* magnesite (MgCO3) (space group R-3c), at 6 GPa: PET-MAD-S 1.6 (machine-learned potential) average volume per atom 8.8 A^3/atom; vs experiment: MgCO3 (R-3c) at ambient pressure: volume 9.29 Å³/atom (diffraction)
* beta-H2CdO2, -2.4% biaxial strain in the (0001) plane: PBE+D3(BJ) effective mass of electrons 0.32 m_0
* orthorhombic AlGaPAs (space group #25), 1 + 1 superlattice: PBEsol mean Ga–neighbor distance (4 nearest neighbors) 2.408 Å
* Cd3ZnS4 (space group P-43m): r2SCAN crystal density 4.63 g/cm^3, energy relative to competing phases 13 meV/atom, E_coh 2.90 eV atom⁻¹
* tetragonal CdZnS2 (space group #115), -2.4% biaxial strain in the (001) plane: SCAN average volume per atom 21.6 A^3/atom
* monoclinic GaAlTe2 (space group #8): HSE06 calculated band gap 2.04 eV
* GaSe (space group P-6m2), sheet, 2 layers: SevenNet-0+D3(BJ) (machine-learned potential) cleavage energy 0.31 J/m2
* rutile-type SiO2, -1% uniaxial strain along [110]: PBEsol average volume per atom 7.8 A^3/atom; vs experiment: unstrained SiO2 (P42/mnm): volume 7.77 Å³/atom (300 K, diffraction)
* tetragonal TlBrF4 (space group #140): r2SCAN+rVV10 calculated smallest valence-to-conduction band separation at the same k-point 3.34 eV
* Si5GeN8 (space group Pm), neutral N vacancy (site 2 of 8), 28-atom cell: PBEsol cell spin magnetic moment 1 Bohr magnetons, largest atomic spin magnetic moment 0.094 Bohr magnetons
* monoclinic Sr3Co2RhO9 (space group #8): r2SCAN+U crystal density 5.81 g/cm^3, energy relative to competing phases 14 meV/atom
* CsCl-type YTl: r2SCAN average volume per atom 26.9 A^3/atom; vs experiment: volume 26.39 Å³/atom (diffraction)
* orthorhombic Y2O2S (space group #71): HSE06 calculated smallest valence-to-conduction band separation at the same k-point 4.48 eV
* trigonal CaPbTeO6 (space group #149): HSE06 formation enthalpy -1.47 eV atom⁻¹
* V3O4 (space group Imma): r2SCAN+U crystal density 4.75 g/cm^3, energy relative to competing phases 24 meV/atom, N(E_F) 0.34 per eV per atom
* rock-salt LiCl (space group #225), +2% uniaxial strain along [111]: GW (G0W0@LDA) calculated minimum direct band gap 8.858 eV; vs experiment: unstrained LiCl (NaCl structure, Fm-3m): band gap 9.4 eV